First-principles data

Crystal; Symmetry; System; Functional; Volume [Å³ per atom]; experiment
HoZn2; Imma; -; r²SCAN; 19.3; volume = 19.98 Å³/atom (diffraction)
BiSbTeS2; R-3m; -; r²SCAN+rVV10; 28.0; -
YBi2O4Cl; P4/mmm; -; r²SCAN; 16.7; volume = 16.46 Å³/atom (diffraction)
YCuAs2; P4/nmm; -; DFT-LDA; 17.6; volume = 18.67 Å³/atom (293 K, diffraction)
Ti2SnC; P-6m2; -; r²SCAN; 14.9; -
C3HN2Br2; P-1; spin-restricted; r²SCAN+D4; 18.0; -
rock-salt TaC; Fm-3m; -; CHGNet 0.3.0 (machine-learned potential); 11.3; volume = 11.04 Å³/atom (diffraction)
cubic perovskite CsCaBr3; Pm-3m; -; GGA-PBEsol; 36.0; -
KCuZrSe3; Cmcm; -; HSE; 24.6; -
Ca2YNbO6; R-3; -; r²SCANh; 13.7; -
TaTeSe; Cm; -; r²SCAN+rVV10; 24.8; -
Hf3AlB8; P6/mmm; -; PET-OMAD-S (machine-learned potential); 9.5; -
Li3YI6; C2; -; r²SCAN+rVV10; 32.9; -
half-Heusler MgPtSb; -; -; r²SCAN; 20.8; -
MoAlB MAB phase; -; -; PET-OMAD-S (machine-learned potential); 11.5; volume = 11.61 Å³/atom (diffraction)
CuGa2; Fm-3m; -; r²SCAN; 15.8; CuGa2 (P4/mmm): volume = 15.59 Å³/atom (diffraction)